Computed values

We ran r2SCAN on tetragonal rubidium tetrafluoroaluminate (P4/mbm) and found that its bulk modulus is 52 GPa.
When tetragonal SrBe2N2 (I4/mcm) (non-spin-polarized) is calculated with r2SCAN, the bulk modulus is 113 GPa.
When tetragonal ordered Zr0.5Ti0.5N (P4/mmm) is calculated with PBEsol, the bulk modulus is 276 GPa.
We ran LDA on rock-salt calcium selenide and found that its bulk modulus is 58 GPa. Experiment gives it a bulk modulus of 51 GPa.
We ran r2SCAN on tetragonal Li3TaS4 (I-42m) and found that its bulk modulus is 31 GPa.
We ran PET-OMat-S+D3(BJ) (machine-learned potential) on trigonal ordered Cd0.5Zn0.5Te (P3m1) and found that its bulk modulus is 43 GPa.
When orthorhombic CuCdVO4 (Cmcm) is calculated with r2SCAN, the bulk modulus is 116 GPa.
We ran r2SCAN on rhombohedral ordered Na0.25Li0.75F (R-3m) and found that its bulk modulus is 70 GPa.
We ran PBEsol on rock-salt calcium sulfide (Fm-3m) (uniaxial strain ∥ [001]: +1%) and found that its bulk modulus is 60 GPa. In the lab, CaS (Fm-3m) shows a bulk modulus of 64 GPa (high-pressure equation of state).
When monoclinic PtCuAl2 (P2/m) is calculated with PBEsol, the bulk modulus is 159 GPa.
When bcc thallium is calculated with PBEsol, the bulk modulus is 36 GPa. Experimentally, Tl (P63/mmc) has a bulk modulus of 36.6 GPa (isothermal).
When antifluorite rubidium sulfide (ε_biax = -1.6% in the (001) plane) is calculated with PBEsol, the bulk modulus is 20 GPa.
We ran PBEsol on K2SnF6 (Fm-3m) and found that its bulk modulus is 17 GPa.
When Mo3Ag (Pm-3n) is calculated with PET-OMat-S (machine-learned potential), the bulk modulus is 209 GPa.
We ran LDA on rock-salt scandium arsenide (Fm-3m) and found that its bulk modulus is 99 GPa.
When rhombohedral ordered In0.5Ga0.5N (R3m) (uniaxial strain ∥ [0001]: +1%) is calculated with PBEsol, the bulk modulus is 151 GPa.
We ran r2SCAN on rhombohedral PaH2 (R-3m) and found that its bulk modulus is 96 GPa.
We ran PET-OMAD-S (machine-learned potential) on Al2PN (R3m) and found that its bulk modulus is 115 GPa.
We ran r2SCAN on hexagonal Sr2Ir3Pt3B4 (P6/mmm) and found that its bulk modulus is 209 GPa.
When cubic potassium iodide (Fm-3m) is calculated with LDA, the bulk modulus is 16 GPa. When KI (Fm-3m) is measured, the bulk modulus is 11.76 GPa (298 K, compressibility).
When hexagonal molybdenum mononitride (P-6m2) (non-spin-polarized) is calculated with r2SCAN, the bulk modulus is 366 GPa. When MoN (δ, hexagonal) is measured, the bulk modulus is 345 GPa.
We ran r2SCAN+rVV10 on Ag2BaGeSe4 (I222) and found that its bulk modulus is 41 GPa.
When orthorhombic FeSeS (P2_12_12) (2:2 superlattice) is calculated with PET-OMat-S (machine-learned potential), the bulk modulus is 128 GPa.
We ran PET-OMAD-S (machine-learned potential) on RuCuAl2 (P4/mmm) and found that its bulk modulus is 159 GPa.